formula	symmetry	case	method	bulk modulus [GPa]	experiment
OsSbSe	P2_1/c	-	r²SCAN	146	-
cubic Mg2Sn	-	under 0.5 GPa pressure	PET-OMAD-S (machine-learned potential)	46	Mg2Sn (Fm-3m) at ambient pressure: bulk modulus 41.3 GPa (single crystal, from measured single-crystal elastic constants)
CsCl-type NiAl	-	-	PBEsol	173	bulk modulus 166 GPa
ordered Ti0.5Hf0.5C	P4/mmm	-	PBEsol	255	-
tetragonal ZnF2	-	-	PBE	96	bulk modulus 105 GPa
Cu3Te4Cl3	C2221	-	r2SCAN+rVV10	13	-
HfWO4	Cmmm	-	PBEsol	254	-
rock salt RbCl	Fm-3m	-	PBEsol	17	bulk modulus 16.21 GPa (NaCl structure, 298 K, from single-crystal elastic constants)
Au3In	Pmmn	-	r²SCAN	116	-
zinc-blende InAs	F-43m	at 4.5 GPa	PBEsol	77	InAs (F-43m) at ambient pressure: bulk modulus 57.9 GPa (from measured elastic constants)
CsAlF4	P-62m	-	r²SCAN	39	-
BaGe	Cmcm	-	PBEsol	33	-
half-Heusler LiMgBi	F-43m	-	r2SCAN+rVV10	36	-
AlBO3	C2/c	-	r²SCAN	233	AlBO3 (R-3c): bulk modulus 207.2 GPa (synchrotron powder XRD in a diamond anvil cell at room temperature)
CaAgUCl6	P-3	-	r2SCAN+rVV10	51	-
K2NiF4-type Ca2GeO4	-	-	r2SCAN+rVV10	160	-
CsCl-type PdCa	Pm-3m	-	PBEsol	63	-
Bi2CdO6	P-31m	-	r2SCAN+rVV10	113	-
alpha-Mg	-	-	LDA	40	bulk modulus 36.9 GPa
SrBeNCl	Cmce	-	r²SCAN	68	-
GaBAs2	P-4m2	-	PBEsol	96	-
TiMo2	P-3m1	-	EAM (force field)	177	-
NaTcF6	R-3	-	r²SCAN	9	-
Rb2WSe4	Pnma	-	r2SCAN+rVV10	17	-
ordered Hf0.25Zr0.75N	P-6m2	-	r²SCAN	263	-
SrAg2Si2	I4/mmm	-	PBEsol	84	-
ThCuGa	P6_3/mmc	-	r²SCAN	100	-
PbSnSSe	R3m	-	PET-OMAD-S (machine-learned potential)	53	-
L1₂-ordered AgPd3	-	-	PET-OMAD-S (machine-learned potential)	158	-
ZrSc3Ru4	Im-3m	-	PET-OMAD-S (machine-learned potential)	151	-
Be	P6_3/mmc	under 6 GPa pressure	PBE	145	Be (P63/mmc) at ambient pressure: bulk modulus 120 GPa (298 K)
RuIr3	Pm-3m	-	PBEsol	381	Ir0.75Ru0.25 (alloy, Fm-3m): bulk modulus 332 GPa (X-ray diffraction in a diamond anvil cell)